tetragonal AgZr2 (I4/mmm), -0.75% biaxial strain parallel to (001) / GGA-PBEsol / electronic density of states near the Fermi level (within about 0.2 eV) 0.668 states/eV per atom / average Fermi velocity 4.075 10⁵ m/s / intraband plasma frequency ω_p (isotropic average) 4.256 eV / free-carrier plasma energy in the ab plane 4.080 eV / c-axis unscreened plasma energy 4.588 eV / ρ × λ (directional average) 13.41 10⁻¹⁶ Ω m²
trigonal CaSb2Sn2 (P-3m1), fixed CaZn2Sb2 cell / GGA-PBEsol / electronic density of states near the Fermi level (within about 0.2 eV) 0.486 states/eV per atom / intraband plasma frequency ω_p (isotropic average) 4.578 eV / free-carrier plasma energy in the ab plane 4.129 eV / c-axis unscreened plasma energy 5.364 eV / ρ × λ (directional average) 16.73 10⁻¹⁶ Ω m² / bulk resistivity × MFP, basal plane 19.77 10⁻¹⁶ Ω m²
rock-salt lanthanum monophosphide, under 4 GPa / BLYP (remark: doubtful) / electronic density of states near the Fermi level (within about 0.2 eV) 0.075 states/eV per atom
hexagonal C3TaW2 (P-6m2) / r²SCAN / electronic density of states near the Fermi level (within about 0.2 eV) 0.338 states/eV per atom / G_VRH 239.1 GPa / Hill-averaged Young's modulus 589.0 GPa / C11 653.5 GPa / C12 226.2 GPa / C13 159.2 GPa
CSnTi2 MAX phase, ε_[0001] = -2%, uniaxial / PW91 / electronic density of states near the Fermi level (within about 0.2 eV) 0.442 states/eV per atom
(100)-oriented orthorhombic HfNTi surface (Pmn2_1), 9.4 Å thin film / GGA-PBE / electronic density of states near the Fermi level (within about 0.2 eV) 0.794 states/eV per atom
orthorhombic C4NbTi3 (Pmmm), under biaxial strain of +2.4% in the (001) plane, other dimensions fixed / r2SCAN+rVV10 (remark: doubtful: the k-mesh, or the interpolation on it, may be too coarse) / electronic density of states near the Fermi level (within about 0.2 eV) 0.233 states/eV per atom
fcc iridium, applied [001]–[110] shear of +1.8% / r²SCAN / electronic density of states near the Fermi level (within about 0.2 eV) 0.877 states/eV per atom / average Fermi velocity 8.140 10⁵ m/s / intraband plasma frequency ω_p (isotropic average) 10.84 eV / ρ × λ (directional average) 3.699 10⁻¹⁶ Ω m² / E_strain 4.035 meV per atom / tangential stress 5.082 GPa; vs experiment: Ir (Fm-3m): product of resistivity and mean free path 3.8 10⁻¹⁶ Ω m² (film, 295 K, by Fuchs' model, Fuchs-Sondheimer fit of resistivity against thickness)
alpha-Sn (Fd-3m), at 1.5 GPa / r²SCAN / electronic density of states near the Fermi level (within about 0.2 eV) 0.022 states/eV per atom
perovskite-type BLuRh3 / GGA-PBEsol / electronic density of states near the Fermi level (within about 0.2 eV) 0.651 states/eV per atom / intraband plasma frequency ω_p (isotropic average) 3.796 eV / ρ × λ (directional average) 11.96 10⁻¹⁶ Ω m²
rock-salt zirconium(IV) carbide (Fm-3m), applied [110]–[001] shear of +3.38% / r²SCAN / electronic density of states near the Fermi level (within about 0.2 eV) 0.134 states/eV per atom / intraband plasma frequency ω_p (isotropic average) 3.309 eV / ρ × λ (directional average) 31.11 10⁻¹⁶ Ω m² / E_strain 7.688 meV per atom / tangential stress 5.578 GPa
(101)-oriented tetragonal Si3TiV4 surface (I4/mcm), 10.6 Å thin film / DFT-LDA / electronic density of states near the Fermi level (within about 0.2 eV) 0.882 states/eV per atom
(001)-oriented orthorhombic MoPt2 surface (Immm), 8.3 Å thin film / GGA-PBEsol / electronic density of states near the Fermi level (within about 0.2 eV) 0.894 states/eV per atom
rhombohedral Ba2N (dibarium nitride) (R-3m), -1.2% biaxial strain parallel to (0001) / GGA-PBEsol / electronic density of states near the Fermi level (within about 0.2 eV) 0.675 states/eV per atom / average Fermi velocity 2.811 10⁵ m/s / intraband plasma frequency ω_p (isotropic average) 2.320 eV / free-carrier plasma energy in the ab plane 2.737 eV / c-axis unscreened plasma energy 1.077 eV / ρ × λ (directional average) 26.99 10⁻¹⁶ Ω m²
tetragonal GeNbSb (P4/nmm) / GGA-PBEsol / electronic density of states near the Fermi level (within about 0.2 eV) 0.265 states/eV per atom
WC-type molybdenum monophosphide / r²SCAN / electronic density of states near the Fermi level (within about 0.2 eV) 0.372 states/eV per atom / average Fermi velocity 6.410 10⁵ m/s / intraband plasma frequency ω_p (isotropic average) 5.497 eV / free-carrier plasma energy in the ab plane 5.178 eV / c-axis unscreened plasma energy 6.084 eV / ρ × λ (directional average) 11.46 10⁻¹⁶ Ω m²
hexagonal GaTi2 (P6_3/mmc), -1.5% biaxial strain parallel to (0001) / PBE+SOC / electronic density of states near the Fermi level (within about 0.2 eV) 1.079 states/eV per atom
C54 TiSi2 (Fddd) / GGA-PBEsol / electronic density of states near the Fermi level (within about 0.2 eV) 0.363 states/eV per atom / intraband plasma frequency ω_p (isotropic average) 5.144 eV / ρ × λ (directional average) 12.24 10⁻¹⁶ Ω m²; vs experiment: plasma energy 4.2 eV (optical)
ZrNiGe2 (Pmn21), (100) surface, 7.9 Å film / GGA-PBE / electronic density of states near the Fermi level (within about 0.2 eV) 0.536 states/eV per atom
alpha-molybdenum diboride, fixed NbB2 cell / rev-vdW-DF2 / electronic density of states near the Fermi level (within about 0.2 eV) 0.539 states/eV per atom / average Fermi velocity 6.049 10⁵ m/s / G_VRH 128.7 GPa / Hill-averaged Young's modulus 327.9 GPa / C11 472.0 GPa / C12 99.52 GPa; vs experiment: unstrained MoB2 (phase not stated): Young's modulus 569 GPa
cubic zirconium trialuminide / GGA-PBE / electronic density of states near the Fermi level (within about 0.2 eV) 0.447 states/eV per atom / average Fermi velocity 7.174 10⁵ m/s
(10-10)-oriented trigonal ReRu surface (P-3m1), 7.1 Å thin film / GGA-PBEsol / electronic density of states near the Fermi level (within about 0.2 eV) 0.952 states/eV per atom
MgCu2-type W2Zr / AM05 / electronic density of states near the Fermi level (within about 0.2 eV) 0.463 states/eV per atom
face-centered cubic gold / WC / electronic density of states near the Fermi level (within about 0.2 eV) 0.285 states/eV per atom / average Fermi velocity 13.35 10⁵ m/s